Crystal & Space group & System & Functional & Remark & Result & observed \\
\hline
3R-WS2 & R3m & W on S's site, site 3a at 0 0 0.42, in the growth that favours it most & r2SCAN+rVV10 with HSE06 band edges & further charges may be stable & defect formation energy ΔHD,q (q = +2, EF = EV) 4.91 eV; defect formation energy ΔHD,q (q = +1, EF = EV) 4.48 eV; defect formation energy ΔHD,q (q = 0, EF = EV) 5.05 eV; defect formation energy ΔHD,q (q = -1, EF = EV) 6.50 eV & - \\
LaH2Br & R-3m & - & r2SCAN+rVV10 & - & energy above the ground-state hull 0.0 meV per atom; E_coh per atom 3.88 eV atom⁻¹; volumetric mass density 4.94 g cm⁻³ & - \\
Pb2CdSTe2 & P-3m1, No. 164 & - & EV93 & - & calculated bandgap 0.6 eV & - \\
Pd7Au & Fm-3m & - & PET-MAD-S 1.6 (machine-learned potential) & - & formation enthalpy 0.0 eV atom⁻¹ & - \\
Mn2Ni3Ga & P-3m1, No. 164 & - & r²SCAN & - & mean atoms-in-molecules (AIM) charge on Mn 0.63 e; mean atoms-in-molecules (AIM) charge on Ni -0.48 e; mean atoms-in-molecules (AIM) charge on Ga 0.20 e & - \\
W2MoSe6 & P-6m2, No. 187 & H_i defect & HSE & - & (0/+) charge transition level above the VBM 1.18 eV; (0/+) charge transition level below the CBM 0.36 eV & - \\
C8H14O5 & P21 & - & r2SCAN+SOC & - & energy separation of the spin-split valence bands 0.00 meV; conduction-band spin splitting 0.00 meV & - \\
GaAlF6 & R-3, No. 148 & H_i defect & r2SCAN with HSE06 band edges & - & (-/+) charge transition level above the VBM 6.82 eV; (-/+) charge transition level below the CBM 2.10 eV & - \\
Mg5Pd6Sn & Cmmm, No. 65 & - & r²SCAN & - & formation enthalpy -0.7 eV atom⁻¹ & - \\
K2LiBO3 & C2, No. 5 & negative charge carriers (e⁻) & r2SCAN+SOC & - & S (600 K, doping 1e+18 cm⁻³) -504 uV/K; S (600 K, doping 1e+19 cm⁻³) -309 uV/K; S (600 K, doping 1e+20 cm⁻³) -132 uV/K & - \\
K3Ac2NpSe6 & C2/m, No. 12 & - & HSE & - & calculated bandgap 2.4 eV & - \\
YPt7Al2 & I4/mmm, No. 139 & - & r2SCAN+rVV10 & - & V/N 16 Å3/atom & - \\
Ru4RhAl & P-6m2, No. 187 & - & GGA-PBEsol & - & frequency of the lowest Γ-point optical mode (negative values denote imaginary frequencies) 72.76 cm⁻¹; phonon-limited basal-plane resistivity at room temperature 17.28 micro-ohm cm; phonon-limited resistivity along the c axis at room temperature 74.12 micro-ohm cm; EPC constant λ 0.858; electron mean free path λ (300 K) 3.639 nm & - \\
α-PbBiVO5 & - & at 10 GPa & GGA-PBEsol & - & cell length a 5.381 angstrom; length of lattice vector b 6.712 angstrom; length of lattice vector c 7.038 angstrom; volumetric mass density 8.613 g cm⁻³; ⟨dNN⟩ 1.898 angstrom; distance from oxygen to the closest atom in its first coordination shell 1.690 angstrom & PbBiVO5 (P-1): a = 5.609, b = 7.111, c = 7.298 Å (298 K, X-ray and neutron diffraction, on the paper's own axes) \\
BiTeS & C2/m & +3.6% uniaxial strain along [010], other dimensions held & GGA-PBEsol & doubtful & strain-induced change in total energy 6.100 meV per atom & - \\
TmPtGe & Pnma & - & r²SCAN & - & mean atoms-in-molecules (AIM) charge on Tm 1.72 e; mean atoms-in-molecules (AIM) charge on Pt -1.54 e; mean atoms-in-molecules (AIM) charge on Ge -0.18 e & - \\
Ta2Co6B & Fm-3m, No. 225 & - & r²SCAN & - & absolute ratio of negative- to positive-Grüneisen mode contributions to thermal expansion at room temperature, calculated with r²SCAN 0.00 %; mean linear thermal expansion coefficient at room temperature within the full quasi-harmonic approximation (r2SCAN) 8.6 10⁻⁶/K; estimated high-temperature thermal pressure coefficient (r2SCAN) 6.31 MPa/K & - \\
Na2CaCuF6 & P21/c, No. 14 & - & r2SCAN+U & - & energy above the ground-state hull 55 meV per atom; volumetric mass density 3.40 g cm⁻³ & - \\
niobium ditelluride & Fmm2, No. 42 & - & r2SCAN+rVV10 & - & exfoliation energy per unit area 20.5 meV Å⁻²; per-atom exfoliation energy 81 meV per atom; exfoliation energy for a more favorable stacking order 22.4 meV Å⁻² & - \\
P63/mmc Pm(0001) on Pnma LaLuO3(111) & - & - & r2SCAN+rVV10 & - & shortest distance across the interface 2.26 angstrom; dipole potential step across the interface 2.42 eV & - \\
C12H12Br2Cl2CuN2 & P-1 & +3% biaxial strain in the (001) plane & r2SCAN+D4 & - & maximum local spin moment 0.546 μB & - \\
La3CuIn3Ge2 & P-62m, No. 189 & - & r²SCAN & - & rigidity modulus 33.5 GPa; E 86.2 GPa; Poisson ratio (ν) 0.29; volumetric mass density 7.21 g cm⁻³; inverse volume compressibility 66.7 GPa; universal anisotropy 0.83 & - \\
B5P3AsSb & R3m, No. 160 & - & GFN1-xTB (tight binding) & - & calculated bandgap 1.0 eV & - \\
ThRhSb & F-43m & holes & HSE06+SOC & - & maximum PF/τ at room temperature 24 ×10¹⁰ W/(m K² s); maximum PF/τ at 600 K 77 ×10¹⁰ W/(m K² s); maximum PF/τ at 900 K 130 ×10¹⁰ W/(m K² s) & - \\